We ran r²SCAN on Sc<sub>12</sub>MgCo<sub>5</sub> in Immm (remark: the magnetic order is undecided) and found that its largest atomic magnetic moment is 1.33 μB, its μ<sub>0M</sub> is 0.00 T, its absolute DOS spin polarization at E<sub>F</sub> is 0.00 % and its energy of the lowest non-ferromagnetic order relative to the ferromagnetic state is -2 meV per magnetic atom.
We ran GGA-PBEsol on Sc<sub>3</sub>C<sub>2</sub> in P-3m1 and found that its minimum optical phonon frequency ω<sub>min</sub> at the Γ point (imaginary modes negative) is 132.2 1/cm.
We ran r²SCAN+rVV10 on Tl<sub>3</sub>TaSe<sub>4</sub> in I-43m and found that its bulk modulus is 26 GPa.
When the point defect P<sub>Si</sub> in chalcopyrite CdSiP<sub>2</sub> is calculated with HSE (remark: further charges may be stable), the (+1/-1) level relative to the valence band maximum is 1.85 eV and the (+1/-1) level's depth below the conduction band minimum is 0.17 eV.
We ran r²SCAN on SrCuVO<sub>4</sub>(OH) in P2<sub>1</sub>2<sub>1</sub>2<sub>1</sub> and found that its shear modulus of elasticity is 39.3 GPa, its Young's modulus is 100 GPa, its Poisson's ratio is 0.28, its density ρ is 4.39 g/cm³, its bulk modulus B is 70.6 GPa and its universal anisotropy factor A<sub>U</sub> is 0.47.
We ran r²SCAN on Be<sub>4</sub>B<sub>6</sub>O<sub>12</sub>Se in I-43m and found that its EFG V<sub>zz</sub> (Be) is 0.016 ×10²¹ V/m², its Be-site field-gradient asymmetry parameter is 0.00, its size of the Be NMR quadrupolar coupling C<sub>Q</sub> is 0.020 MHz, its highest zero-field quadrupole resonance frequency of the Be nuclei is 0.010 MHz, its EFG V<sub>zz</sub> (B) is 0.041 ×10²¹ V/m² and its B-site field-gradient asymmetry parameter is 0.00.
When SrCa<sub>2</sub>MgPd in P4/mmm is calculated with r²SCAN, the average Bader volume per Sr atom is 32.9 Å³, the average Bader volume per Ca atom is 20.1 Å³, the average Bader volume per Mg atom is 21.9 Å³ and the average Bader volume per Pd atom is 67.4 Å³.
When La8CoNi2Rh in P2/m is calculated with r²SCAN, the formation energy per atom is -0.21 eV/atom.
When Ag<sub>2</sub>MgSnSe<sub>4</sub> in I-4 is calculated with r²SCAN+rVV10, the rms displacement of Se along c at 298 K is 0.160 angstrom and the root mean square atomic displacement (Se, ⊥ c, 298 K) is 0.146 angstrom.
We ran r²SCAN+rVV10 with HSE06 band edges on P63/mmc BN(0001) on I4/mmm Ba2SnO4(001) and found that its valence band offset (BN relative to Ba<sub>2</sub>SnO<sub>4</sub>) is -1.44 eV and its conduction band offset (BN relative to Ba<sub>2</sub>SnO<sub>4</sub>) is -0.344 eV.
When MgZn<sub>4</sub>In in F-43m is calculated with r²SCAN, the bare Drude plasma energy is 8.36 eV, the lowest plasmon energy is 11.78 eV, the plasmonic quality factor −ε<sub>1</sub>/ε<sub>2</sub> at 633 nm is 2.8, the solar energy absorption of an opaque layer is 10 %, the T<sub>vis</sub> of a 10 nm film is 14 % and the absorptive part ε<sub>2</sub> of the interband dielectric function averaged from 800 to 2500 nm is 112.
We ran r²SCAN on VW<sub>2</sub>Mo<sub>2</sub> in C2/m and found that its elastic tensor component C<sub>44</sub> is 135 GPa, its elastic tensor component C<sub>55</sub> is 145 GPa, its elastic tensor component C<sub>66</sub> is 129 GPa, its elastic tensor component C<sub>15</sub> is 15.3 GPa, its elastic tensor component C<sub>25</sub> is -25.3 GPa and its elastic tensor component C<sub>35</sub> is 11.5 GPa.
As measured, Na4SiO4 (P-1) has a volume of 12.71 Å³/atom (diffraction). We ran r²SCAN on Na4SiO4 in P-1 and found that its volume per atom is 12.6 A^3/atom.
When Y<sub>2</sub>Te<sub>3</sub> in P2<sub>1</sub>/m is calculated with r²SCAN+SOC, the valence-band spin splitting is 0.00 meV, the linear-in-k valence-band spin-splitting parameter is 0.00 eV Å, the conduction-band spin splitting is 0.00 meV and the k-linear conduction-band spin-splitting coefficient is 0.00 eV Å.
We ran r²SCAN on TbBi<sub>2</sub>O<sub>4</sub>Br in P4/mmm (at 300 K) and found that its a-axis lattice thermal conductivity is 9.9 W/(m·K), its lattice thermal conductivity along the b axis is 9.9 W/(m·K) and its phonon thermal conductivity parallel to c is 1.5 W/(m·K).
We ran r²SCAN+rVV10 on PdUCl<sub>6</sub> in C2/m and found that its hole density-of-states effective mass is 10 m0, its 300 K effective density of valence-band states N<sub>V</sub> is 8.4e+20 cm⁻³ and its separation of the two highest valence bands in the VBM spin channel is 0.00 eV.
We ran r²SCAN+U+rVV10 shifted to the HSE06 gap on MgMn<sub>3</sub>I<sub>8</sub> in R-3m and found that its n(0) is 2.14, its ε<sub>∞</sub> is 4.59, its index of refraction n for 589 nm light is 2.22, its double refraction at long wavelengths is 0.052, its double refraction for 589 nm light is 0.063 and its Abbe number V<sub>d</sub> is 20.
We ran r²SCAN on Nd2Ni12P7 in P-6 and found that its formation energy per atom is -0.78 eV/atom.
We ran r²SCAN on YPt<sub>2</sub>Zn<sub>9</sub> in I4<sub>1</sub>/amd and found that its formation energy per atom is -0.45 eV/atom.
We ran BEEF-vdW on SrCd2InGe in I4mm and found that its formation energy per atom is -0.28 eV/atom.
When LaY<sub>2</sub>NC<sub>2</sub> in P-3m1 (-1% biaxial strain in the (0001) plane) is calculated with PET-OMAD-S (machine-learned potential), the ΔE vs. the undeformed cell is 2.481 meV atom⁻¹ and the average in-plane normal stress (+ tensile, − compressive) is -2.289 GPa.
When MnGeO<sub>4</sub> in Cmmm is calculated with r²SCAN+U shifted to the HSE06 gap, the index of refraction along a at a wavelength of 589 nm is 2.51, the refractive index at 589 nm for light polarized along b is 2.38 and the real part of the refractive index for E ∥ c at 589 nm is 2.60.
We ran r²SCAN on CuMnCr<sub>4</sub>S<sub>8</sub> in F-43m and found that its DOS at E<sub>F</sub> is 0.34 per eV per atom.
We ran PET-OMat-S (machine-learned potential) on HgGa<sub>2</sub>S<sub>2</sub>Se<sub>2</sub> in C2 and found that its volume per atom is 25.5 A^3/atom.